First-principles data

Q: What does a dielectric-dependent hybrid + spin-orbit coupling give for a Sr0.5Pb0.5Hf0.5Ti0.5O3/KTaxSb1−xO3 (x = 0.5) heterostructure on Sr0.5Pb0.5Hf0.5Ti0.5O3(001) (remark: this method failed a lab check: barrier for electrons)?
A: The electron barrier from the first layer into the second is 0.0849 eV.

In experiments on BaCl2 (Fm-3m), the volume is 32.95 Å³/atom (diffraction).
Task: estimate the r2SCAN+rVV10 result for fluorite-type BaCl2.
Answer: volume 32.3 Å³ per atom

Task: estimate the GGA-PBEsol result for GaAl2N3 (space group P-3m1) (+1% strain applied along the [11-20] axis).
Answer: volume 8.7 Å³ per atom

Q: What does r²SCAN give for BaAg2 (space group P6/mmm)?
A: The resistivity times mean free path along worst axis is 33.5 ×10⁻¹⁶ Ω m².

Task: estimate the HSE06 result for a chemically disordered alloy of MoxCr1−xSi2 (x = 0.5) (space group P6222).
Answer: computed least direct gap 1.31 eV and computed gap bowing -0.11 eV

Task: estimate the r²SCAN result for Li2CuIn2 (space group R-3m).
Answer: mean energy of a set of vacancies 0.16 eV

Task: estimate the r2SCAN+U result for Cd2PuO5 (space group Cmcm).
Answer: field gradient Vzz (Cd) 5.35 ×10²¹ V/m² and field gradient's asymmetry (Cd) 0.01

Task: estimate the r2SCAN+rVV10 result for SbAsTe3 (space group C2/m) (temp. 300 K).
Answer: median speed (heat carriers along the best direction) 1.2 km/s and median lifetime (heat carriers along the best direction) 8.5 ps

Task: estimate the r²SCAN result for calcite LuBO3 (space group R-3c).
Answer: electrons per atom (filled shells, O 2p) 4.9 and band centre from the valence band top (filled shells, O 2p) -2.82 eV

Task: estimate the r²SCAN result for AuSn2S (space group R-3m) (remark: metallic, and in good metals electrons carry most of the heat).
Answer: bulk over shear modulus 2.81, longitudinal sound speed 3.40 km/s, transverse sound speed 1.67 km/s, mean sound speed 1.87 km/s, Debye temperature 197 K and minimum lattice thermal conductivity 0.46 W/(m K)

Task: estimate the r²SCAN result for TeSeO4 (space group Cc).
Answer: electronic permittivity 4.34, refractive index 2.08, birefringence 0.436, reflectance below the gap 0.123, electronic polarisability 11.9 Å³ per formula unit and highest polar longitudinal frequency 843 cm-1

Task: estimate the GW (G0W0@r2SCAN) result for Zr2CN4 (space group P-3m1).
Answer: computed band gap 2.93 eV

Q: What does r2SCAN+rVV10 give for Sr3CaBi2 (space group Ibam)?
A: The energy above hull is 66 meV/atom, the cohesive energy is 3.11 eV/atom, the density is 5.39 g/cm³ and the formation energy with spin-orbit coupling is -0.900 eV/atom.

Task: estimate the optB86b-vdW result for Hf3TaSiGe (space group C2).
Answer: computed band gap 0.00 eV

Q: What does r2SCAN + spin-orbit coupling give for orthorhombic Sr2Ge (space group Pnma) (remark: The undoped crystal's own electrons and holes change the coefficient by 10 μV/K or more up to 10¹⁸ per cm³ at 600 K and up to 10¹⁹ at 900 K, and the second set's often at heavier doping and lower temperature too. Those values, of which some even have their sign reversed, hang on the gap, and on giving electrons and holes the same relaxation time. r2SCAN usually makes a gap too narrow)?
A: The undoped conductivity over relaxation time (a, 600 K) is 0.0067 ×10¹⁸ per Ω m s, the undoped conductivity over relaxation time (a, 900 K) is 0.10 ×10¹⁸ per Ω m s, the undoped conductivity over relaxation time (b, 600 K) is 0.018 ×10¹⁸ per Ω m s, the undoped conductivity over relaxation time (b, 900 K) is 0.28 ×10¹⁸ per Ω m s, the undoped conductivity over relaxation time (c, 600 K) is 0.0043 ×10¹⁸ per Ω m s and the undoped conductivity over relaxation time (c, 900 K) is 0.079 ×10¹⁸ per Ω m s.

Q: What does r2SCAN+rVV10 with HSE06 band edges give for tetragonal AgTaF6(102) deposited on trigonal GeO2(10-11)?
A: The valence offset (film less substrate) is 1.89 eV and the conduction offset (film less substrate) is 1.65 eV.

Task: estimate the r²SCAN result for Sr3Ni6Si2P4 (space group Immm).
Answer: volume 16.6 Å³ per atom

Task: estimate the r2SCAN shifted to the HSE06 gap result for HfFeH3 (space group Cmcm).
Answer: refractive index at long wavelengths 4.23, electronic permittivity 17.9, refractive index at 589 nm 4.12, birefringence at long wavelengths 0.523, birefringence at 589 nm 0.713 and onset of direct absorption at 1 per μm 1.31 eV

Task: estimate the r²SCAN result for Hf2CuP (space group P21/m).
Answer: elastic constant (C44) 143 GPa, elastic constant (C55) 95.3 GPa, elastic constant (C66) 109 GPa, elastic constant (C15) -6.3 GPa, elastic constant (C25) 9.7 GPa and elastic constant (C35) -13.3 GPa

Task: estimate the r2SCAN shifted to the HSE06 gap + spin-orbit coupling result for Pb2SiS4 (space group P21/c).
Answer: refractive index at 589 nm (at 9° from a) 2.91, refractive index at 589 nm (along b) 2.95 and refractive index at 589 nm (nearly perpendicular to the ab plane) 3.10

Task: estimate the GGA-PBEsol result for Pb4GeS5 (space group I4) (-2.4% biaxial strain parallel to (001), zero out-of-plane strain).
Answer: reflectance at 589 nm 50.41 %, refractive index at 589 nm 5.095, extinction coefficient at 589 nm 1.987, refractive index at 193 nm 1.087 and extinction coefficient at 193 nm 1.847

Task: estimate the r2SCAN+U result for Ba5Sm8Mn4O21 (space group I4/m).
Answer: hole mass (in the ab plane) 26 m_e and hole mass (along c) 14 m_e

Q: What does HSE06 give for C10H16MnO9S (space group P21)?
A: The computed least direct gap is 4.41 eV.

Q: What does r2SCAN+rVV10 give for NH3 (space group P213)?
A: The quadrupole coupling size (H) is 0.239 MHz and the highest NQR line (H) is 0.187 MHz.

Q: What does r²SCAN give for HfNi9Si2 (space group P4/mmm)?
A: The interband ε2 (3 eV) is 13 and the interband ε2 (5 eV) is 8.9.

Q: What does r²SCAN give for BaPt2Ga2 (space group P4/nmm)?
A: The electrons per atom (filled shells, Ba 5p) is 5.9, the band centre from the Fermi level (filled shells, Ba 5p) is -13.29 eV, the electrons per atom (filled shells, Pt 5d) is 9.1, the band centre from the Fermi level (filled shells, Pt 5d) is -3.33 eV, the electrons per atom (filled shells, Ga 4s) is 1.4 and the band centre from the Fermi level (filled shells, Ga 4s) is -6.43 eV.

Q: What does r²SCAN give for HgPb4 (space group R-3m)?
A: The plasma energy in r2SCAN is 7.89 eV, the resistivity at 300 K of a square wire 8 nm wide in r2SCAN is 45.8 μΩ cm, the phonon-limited resistivity at 77 K by Ziman's formula is 9.62 μΩ cm, the Drude lifetime of the electrons at 300 K in r2SCAN is 2.0 fs, the rise of the phonon-limited resistivity with temperature at 300 K in r2SCAN is 0.335 % per K and the ratio of the highest to the lowest resistivity by direction in r2SCAN is 1.02.

Q: What does r²SCAN give for Ti2ZnAl (space group P4/mmm) (remark: metallic, and in good metals electrons carry most of the heat)?
A: The electronic thermal conductivity by Wiedemann Franz at 300 K is 27 W/(m K), the bulk over shear modulus is 1.58, the longitudinal sound speed is 6.59 km/s, the transverse sound speed is 3.86 km/s, the mean sound speed is 4.28 km/s, the Debye temperature is 508 K and the minimum lattice thermal conductivity is 1.3 W/(m K).

Task: estimate the r²SCAN result for Sb3O7F (space group Cmmm).
Answer: field gradient Vzz (F) 17.4 ×10²¹ V/m² and field gradient's asymmetry (F) 0.01

Q: What does r²SCAN give for Nb2V3Ge (space group R-3m)?
A: The width of hyperbolic range is 0.00 eV and the mean interband ε2 from 800 to 2500 nm is 50.

Q: What does r²SCAN give for the (0001) surface plane of In6WO12 (space group R-3) (3 O termination above 3 O and 3 In, from the bulk band edges)?
A: The surface ionization energy is 7.32 eV.

Task: estimate the HSE06 result for Ti2SiCrC4 (space group P3m1).
Answer: computed band gap 0.31 eV